DFT results

| crystal | space group | system | method | volume per atom [Å³/atom] | observed |
|---|---|---|---|---|---|
| Al₄Fe₃Mn₂ | P3̄m1, #164 | at 12 gigapascals | rVV10 | 11.5 | - |
| Pd₃Nb₂Se₈ | Pbam, #55 | - | r2SCAN+rVV10 | 22.3 | - |
| AcCaAsTe | R3m, #160 | - | r2SCAN+rVV10 | 32.7 | - |
| Cd₂RbCsAs₂ | P4mm, #99 | - | r²SCAN | 31.0 | - |
| Ba2MgIn3 | Cm | at 2 GPa | r²SCAN | 31.2 | - |
| Y4Rh7Ga6 | Im-3m | - | r²SCAN | 17.3 | - |
| Ta₁₆B₁₅ | Imm2, #44 | - | r²SCAN | 11.6 | - |
| Al₃NiMg | P2₁/m, #11 | - | r²SCAN | 16.2 | - |
| Cd₂OS | P3m1, #156 | at 1 gigapascals | BLYP | 22.0 | - |
| Ga₅Ru₆Ge | Cmmm, #65 | - | r²SCAN | 13.5 | - |
| MoSBr₃ | C2/c, #15 | - | r2SCAN+U+rVV10 | 27.1 | - |
| Sn₂RbKSO₂ | C2/m, #12 | - | HSE | 27.0 | - |
| C₃H₂₀N₄S₁₀ | Fmm2, #42 | - | r2SCAN+rVV10 | 13.5 | - |
| MoHf₂N₃ | Immm, #71 | - | PET-OMat-S (machine-learned potential) | 11.2 | - |
| wurtzite CdSe | - | +1.2% [11̄00] uniaxial strain | r²SCAN | 29.0 | unstrained CdSe (P63mc): volume = 28.05 Å³/atom (diffraction) |
| SnPtS₂ | Cmcm, #63 | - | r2SCAN+rVV10 | 21.4 | - |
| CH₂ClI | Pna2₁, #33 | - | rVV10 | 19.2 | volume = 20.71 Å³/atom (180 K, diffraction) |
| C₂₄H₃₂N₂O₄ | P1̄, #2 | - | r2SCAN+rVV10 | 8.2 | - |
| Sc₂O₃ | R3̄c, #167 | - | rigid-ion Morse (force field) | 11.7 | Sc2O3 (Ia-3): volume = 11.96 Å³/atom (diffraction) |
| SnPt₆Ti | P4/mmm, #123 | - | vdW-DF | 16.9 | - |
| ZnGdFrSe₃ | Cmcm, #63 | - | r2SCAN+rVV10 | 30.8 | - |
| ZnBeSi₂P₄ | I4̄2m, #121 | - | r²SCAN | 17.7 | - |
| Fe₃Rb₅O₆ | I4̄2d, #122 | - | r2SCAN+U | 19.8 | - |
| spinel Ga₂ZnO₄ | Fd3̄m, #227 | - | GGA-PBEsol | 10.4 | - |